First-principles data

We ran HSE06 on a Te–vacancy defect pair (Te_P–V_Ga) in zinc-blende gallium phosphide (remark: v_Ga can rearrange into a lower defect) and found that its association energy (positive if bound) for (Te_P–V_Ga) (q = +1) from Te_P (q = +1) + V_Ga (q = 0) is 0.98 eV, its association energy (positive if bound) for (Te_P–V_Ga) (q = 0) from Te_P (q = +1) + V_Ga (q = -1) is 1.33 eV, its association energy (positive if bound) for (Te_P–V_Ga) (q = -1) from Te_P (q = +1) + V_Ga (q = -2) is 1.61 eV and its association energy (positive if bound) for (Te_P–V_Ga) (q = -2) from Te_P (q = +1) + V_Ga (q = -3) is 1.90 eV.
When ordered AgIn0.5Ga0.5S2 in I-42m is calculated with r2SCAN, the average volume per atom is 22.9 A^3/atom.
We ran r2SCAN on a perovskite InCrO3(001) slab (film thickness 10.3 Å) (remark: not the ground state) and found that its surface ionization potential is 5.08 eV.
When a rhombohedral sodium azide(11-20) slab (NaN3 termination above NaN3) is calculated with r2SCAN, the mean tensile surface stress (τ11 + τ22)/2 is -0.2 N/m.
We ran r2SCAN on NaB15 in I2_12_12_1 and found that its slope of Eg versus pressure is -0.4 meV/GPa, its calculated hydrostatic deformation potential of the gap (dE_g/dlnV) is 0.08 eV, its calculated direct-gap volume deformation potential aV is -0.62 eV and its modulus of hydrostatic compression is 201 GPa.
When Li2CaUTe4 in P2/m is calculated with r²SCAN+rVV10, the Fermi-level DOS including spin-orbit effects is 0.26 per eV per atom.
We ran PBEsol+DMFT on Ti5C2N3 in Immm (ε_biax = -3% in the (001) plane) and found that its maximum long-time d-shell magnetic moment in the paramagnetic phase is 0.099 Bohr magnetons, its maximum instantaneous local moment of a d shell is 1.479 Bohr magnetons and its QP mass enhancement is 1.132.
We ran r²SCAN+U on Rb2KCeBr6 in P2_1/c and found that its energy above the convex hull is 16 meV atom⁻¹ and its theoretical density is 3.48 g cm⁻³.
When Bi2MgRuO6 in P2_1/c is calculated with HSE06, the high-frequency dielectric constant is 6.37, the optical refractive index is 2.52, the birefringence is 0.175, the R (below Eg) is 0.187 and the αel is 19.0 Å³ per formula unit.
We ran HSE06 on ordered Sn0.375Si0.125Ge0.5 in Pmm2 (at 1.5 gigapascals) and found that its average volume per atom is 26.2 A^3/atom.
We ran RPA@r²SCAN on In2SSe2 in R3m and found that its ΔHf is -0.67 eV/atom.
We ran r2SCAN on BaZnTe2O7 in Ama2 (-3% biaxial strain in the (001) plane, other dimensions held) and found that its min. optical phonon freq. at Γ (imag. as negative) is 50.91 cm-1.
We ran HSE06 on La2ZnGa in P4/mmm and found that its near-Fermi-level density of states (DOS, window half-width ≈ 0.2 eV) is 0.738 states/eV per atom and its mean Fermi velocity ⟨vF⟩ is 3.229 10⁵ m/s.
Measurements on NbSi2 (P6422) find a volume of 14.60 Å³/atom (diffraction). We ran PBEsol on C40 NbSi2 in P6422 and found that its average volume per atom is 14.4 A^3/atom.
When La2Mn2Co15 in R-3m is calculated with r2SCAN, the magnetic moment per atom is 1.66 μ_B/atom.
When Y3ScAu2 in Pmc21 is calculated with r2SCAN, the unscreened Drude plasma frequency ħω_p is 2.17 eV, the minimum unscreened ħω_p over polarizations is 1.94 eV, the energy of the lowest plasmon mode is 12.40 eV, the localised surface plasmon Q factor (−ε1/ε2) for 633 nm light is 0.05, the total solar absorptance of an opaque surface is 48 % and the VLT (10 nm film) is 30 %.
We ran GW (G0W0 from PBE) on perovskite potassium zinc fluoride (ε_biax = -1.2% in the (110) plane) and found that its calculated direct gap Eg,dir is 9.140 eV.
As measured, Te (P3121) has a band gap of 0.34 eV (bulk). When Te (tellurium) in P3_121 is calculated with HSE06, the calculated band-gap energy is 0.98 eV.
When BaFeRhO6 in P312 (T/K = 300) is calculated with r²SCAN+U, the frequency at which the normalised accumulated lattice thermal conductivity for 100 nm crystallites reaches 50% is 74 cm-1 and the frequency at which the normalised accumulated lattice thermal conductivity for 100 nm crystallites reaches 90% is 268 cm-1.
We ran r2SCAN on ordered Ba0.25Ca0.75F2 in Pm-3m and found that its number of electrons in occupied 5p states per Ba atom is 5.9, its barium 5p band centre (filled states only, valence band top at zero) is -8.07 eV, its number of electrons in occupied 2p states per F atom is 5.8 and its fluorine 2p band centre (filled states only, valence band top at zero) is -1.31 eV.
When RbK2P in Fm-3m is calculated with r²SCAN+rVV10 shifted to the HSE06 gap, the direct absorption coefficient at 589 nm is 3.9 per μm and the theoretical maximum power conversion efficiency of a 0.5 μm thick solar cell from direct absorption is 24.0 %.
When AgAl5 in P4/mmm is calculated with r2SCAN, the near-Fermi-level density of states (DOS, window half-width ≈ 0.2 eV) is 0.327 states/eV per atom.
We ran r2SCAN on Ta3Au on AlN(000-1) and found that its γ_int is 2.17 J/m2.
In experiments on unstrained Zn3In2O6 (lamellar, wurtzite-type ZnO slabs interspersed with InO3 lamella, R-3m), the band gap is 2.6 eV. We ran PBEsol on Zn3In2O6 in R3m (+3% biaxial strain in the (0001) plane) and found that its calculated direct gap Eg,dir is 0.555 eV.
We ran r2SCAN on CaCu(CO3)2 in P-1 and found that its average volume per atom is 10.8 A^3/atom.
We ran r²SCAN+U on KLiVF6 in C2 and found that its energy above the convex hull is 11 meV atom⁻¹ and its theoretical density is 2.67 g cm⁻³.
We ran r²SCAN+U+rVV10 on K2AgMnCl5 in Cmc2_1 and found that its ⟨μ_spin(Mn)⟩ including induced moments is 5 Bohr magnetons.
We ran r2SCAN on Y5Ir4Si10 in P4/mbm and found that its number of electrons in occupied 4d states per Y atom is 2.2, its band center ε_4d − EF of occupied Y states is -2.98 eV, its number of electrons in occupied 5d states per Ir atom is 8.1, its band center ε_5d − EF of occupied Ir states is -3.57 eV, its number of electrons in occupied 3p states per Si atom is 2.8 and its band center ε_3p − EF of occupied Si states is -3.51 eV.
We ran r²SCAN with HSE06 band edges on Ho-site Zr (Zr_Ho) in CsK2Ho(PO4)2 in P-3m1 and found that its FWHM at 300 K of the luminescence from hole capture by a centre of charge 0 is 0.80 eV.
We ran HISS on FeCo2Rh in I-4m2 and found that its magnetic moment per atom is 1.98 μ_B/atom.
We ran r²SCAN with HSE06 band edges on a La-on-Ga antisite defect (La_Ga) in La3GaO6 in Cmc2_1 and found that its ZPL energy for hole capture by the -2 charge state is 4.04 eV, its lattice relaxation energy for hole capture by the -2 charge state is 1.21 eV, its mean energy of the phonons coupled to hole capture by a centre of charge -2 is 48 meV, its S (Huang–Rhys, lower bound) for h⁺ capture at q = -2 is 25.2, its classical nonradiative hole-trapping barrier (defect charge -2 before capture) is 1.66 eV and its emission maximum assuming radiative hole capture by a center of charge -2 is 2.83 eV.
When CoAs2O4 in P4_2/m is calculated with r²SCAN+U, the average electron effective mass is 1.80 m_e.